Simulation summary

formula & symmetry & case & experiment & theory & result \\
\hline
Al1 Ti2 & P6$_{3}$/mmc, no. 194 & - & - & r²SCAN & energy above the ground-state hull 5 meV per atom; cohesion energy 4.66 eV atom⁻¹; Fermi-level density of states 1.00 per eV per atom; γ$_{band}$ 7.11 mJ/(mol K²); ρ$_{calc}$ 4.13 g/cm3 \\
Ir1 O6 Te1 Zn1 & P$\bar{3}$1c, no. 163 & - & - & r²SCAN & C$_{V}$,m at 50 K 25.2 J/(mol K); C$_{V}$,m at 100 K 65.7 J/(mol K); C$_{V}$,m at 200 K 129.6 J/(mol K); C$_{V}$,m at 298 K 167.4 J/(mol K); C$_{V}$,m at 600 K 207.0 J/(mol K); C$_{V}$,m at 1000 K 217.8 J/(mol K) \\
Zr3RhAl3Si2 & P-62m & - & - & r²SCAN & energy above the ground-state hull 73 meV per atom; cohesion energy 5.57 eV atom⁻¹; Fermi-level density of states 0.58 per eV per atom; γ$_{band}$ 12.24 mJ/(mol K²); ρ$_{calc}$ 5.64 g/cm3 \\
LiRh2Si & Immm & - & - & PBEsol+DMFT & Sommerfeld coefficient γ 2.420 mJ/(mol K²) \\
Mg4 Ni1 O5 & R$\bar{3}$m, no. 166 & - & - & harmonic phonons (r2SCAN+U, with PBEsol+U's Born charges) & ω$_{upper}$/ω$_{lower}$ of the lowest-lying phonon gap (r2SCAN+U, 1 if none) 1; zero-point vibrational energy (ZPVE) calculated with r2SCAN+U 71.9 meV per atom; vibrational entropy at 298 K (r2SCAN+U) 145 J/(mol K); r2SCAN+U harmonic constant-volume heat capacity at 298 K 186 J/(mol K) \\
As4 Ni1 Pd3 Ti3 & Pm, no. 6 & - & - & r²SCAN & energy above the ground-state hull 12 meV per atom; cohesion energy 4.60 eV atom⁻¹; Fermi-level density of states 0.17 per eV per atom; γ$_{band}$ 4.4 mJ/(mol K²); ρ$_{calc}$ 7.68 g/cm3 \\
9R sodium (Na) & - & - & Na (Im-3m): density 970 kg/m³ (at STP); Na (bcc): cohesive energy 1.12 eV per atom (sublimation enthalpy); Na (phase not stated): Sommerfeld coefficient 1.38 mJ/(mol K²) (polycrystal, as first cast; partly transformed to low-temperature phase, low-temperature calorimetry) & r²SCAN & energy above the ground-state hull 0.0 meV per atom; cohesion energy 1.08 eV atom⁻¹; Fermi-level density of states 0.45 per eV per atom; γ$_{band}$ 1.07 mJ/(mol K²); ρ$_{calc}$ 1.01 g/cm3 \\
Cr1 Ga3 Mn6 & P2$_{1}$/m, no. 11 & - & - & r²SCAN & energy above the ground-state hull 36 meV per atom; cohesion energy 3.28 eV atom⁻¹; Fermi-level density of states 0.49 per eV per atom; γ$_{band}$ 11.5 mJ/(mol K²); ρ$_{calc}$ 6.76 g/cm3 \\
Ga1 Sb3 Zr2 & P$\bar{4}$m2, no. 115 & - & - & r²SCAN & energy above the ground-state hull 0.0 meV per atom; cohesion energy 4.30 eV atom⁻¹; Fermi-level density of states 0.32 per eV per atom; γ$_{band}$ 4.56 mJ/(mol K²); ρ$_{calc}$ 7.57 g/cm3; DFT+SOC formation energy -0.662 eV atom⁻¹ \\
FeB2 & - & (10-10) film, about 10 Å thick, with Co for the outermost Fe & - & PBEsol+DMFT & Sommerfeld coefficient γ 5.700 mJ/(mol K²) \\
Y$_{3}$Ga$_{5}$O$_{12}$ (yttrium gallium garnet) & Ia$\bar{3}$d, no. 230 & - & - & r²SCAN & C$_{V}$,m at 50 K 42 J/(mol K); C$_{V}$,m at 100 K 142 J/(mol K); C$_{V}$,m at 200 K 298 J/(mol K); C$_{V}$,m at 298 K 380 J/(mol K); C$_{V}$,m at 600 K 462 J/(mol K); C$_{V}$,m at 1000 K 484 J/(mol K) \\
Al2 Co1 & I4/mmm, no. 139 & - & - & PBEsol+DMFT & Sommerfeld coefficient γ 4.815 mJ/(mol K²) \\
HfTiO4 & P2/c & - & - & r²SCAN & C$_{V}$,m at 50 K 13.2 J/(mol K); C$_{V}$,m at 100 K 39.6 J/(mol K); C$_{V}$,m at 200 K 84.0 J/(mol K); C$_{V}$,m at 298 K 109.8 J/(mol K); C$_{V}$,m at 600 K 137.4 J/(mol K); C$_{V}$,m at 1000 K 144.6 J/(mol K) \\
six-layer hexagonal barium ruthenate (BaRuO3) & - & - & - & r²SCAN & S$_{vib}$ at 50 K 10.0 J/(mol K); S$_{vib}$ at 100 K 35.0 J/(mol K); S$_{vib}$ at 200 K 83.5 J/(mol K); S$_{vib}$ at 298 K 121.5 J/(mol K); S$_{vib}$ at 600 K 200.0 J/(mol K); S$_{vib}$ at 1000 K 261.5 J/(mol K) \\
Co1 Se2 Ti6 & P$\bar{6}$2m, no. 189 & (10$\bar{1}$0) surface plane, film 17.8 angstroms in thickness & - & PBEsol+DMFT & Sommerfeld coefficient γ 37.548 mJ/(mol K²) \\
Pd1 Sn4 & Ccce, no. 68 & - & formation enthalpy -135 kJ/mol; Pd1 Sn4 (Aea2): Sommerfeld coefficient 4 mJ/(mol K²) (from the low-temperature heat capacity, on a single crystal) & r²SCAN & energy above the ground-state hull 55 meV per atom; cohesion energy 3.58 eV atom⁻¹; Fermi-level density of states 0.32 per eV per atom; γ$_{band}$ 3.75 mJ/(mol K²); ρ$_{calc}$ 8.00 g/cm3; DFT+SOC formation energy -0.142 eV atom⁻¹ \\
Ga1 In2 Te4 & I$\bar{4}$2m, no. 121 & - & - & r2SCAN+rVV10 & energy above the ground-state hull 100 meV per atom; cohesion energy 2.94 eV atom⁻¹; Fermi-level density of states 0.34 per eV per atom; γ$_{band}$ 5.60 mJ/(mol K²); ρ$_{calc}$ 5.56 g/cm3; DFT+SOC formation energy -0.315 eV atom⁻¹ \\
Ca4 In3 Sn1 & P4/mmm, no. 123 & - & - & r²SCAN & energy above the ground-state hull 58 meV per atom; cohesion energy 2.95 eV atom⁻¹; Fermi-level density of states 0.43 per eV per atom; γ$_{band}$ 8.08 mJ/(mol K²); ρ$_{calc}$ 4.57 g/cm3; DFT+SOC formation energy -0.602 eV atom⁻¹ \\
Ca2MgSn8 & P4/mmm & - & - & r²SCAN & energy above the ground-state hull 105 meV per atom; cohesion energy 3.13 eV atom⁻¹; Fermi-level density of states 0.41 per eV per atom; γ$_{band}$ 10.8 mJ/(mol K²); ρ$_{calc}$ 5.89 g/cm3; DFT+SOC formation energy -0.228 eV atom⁻¹ \\
AlAs2O6 & P63 & - & - & r2SCAN, harmonic & upper-to-lower edge frequency ratio of the lowest phonon band gap (r2SCAN, 1 if no gap) 1.27; zero-point energy (r2SCAN) 81.9 meV per atom; r2SCAN phonon entropy S$_{ph}$(298 K) 153.0 J/(mol K) \\
Y8PdGa2 & C2/m & - & - & r²SCAN & energy above the ground-state hull 82 meV per atom; cohesion energy 4.28 eV atom⁻¹; Fermi-level density of states 0.75 per eV per atom; γ$_{band}$ 19.4 mJ/(mol K²); ρ$_{calc}$ 5.31 g/cm3 \\
Zr9O2N4 & P-3c1 & - & - & r²SCAN & energy above the ground-state hull 29 meV per atom; cohesion energy 6.90 eV atom⁻¹; Fermi-level density of states 0.37 per eV per atom; γ$_{band}$ 12.9 mJ/(mol K²); ρ$_{calc}$ 6.97 g/cm3 \\
C1 Ge1 Sb1 Y4 & Cmcm, no. 63 & - & - & r²SCAN & energy above the ground-state hull 36 meV per atom; cohesion energy 5.24 eV atom⁻¹; Fermi-level density of states 0.54 per eV per atom; γ$_{band}$ 8.89 mJ/(mol K²); ρ$_{calc}$ 5.38 g/cm3; DFT+SOC formation energy -0.882 eV atom⁻¹ \\
As2 Nb1 P2 V1 & Cm, no. 8 & in the TaNbAs$_{2}$P$_{2}$ lattice & - & PBEsol+DMFT & Sommerfeld coefficient γ 1.374 mJ/(mol K²) \\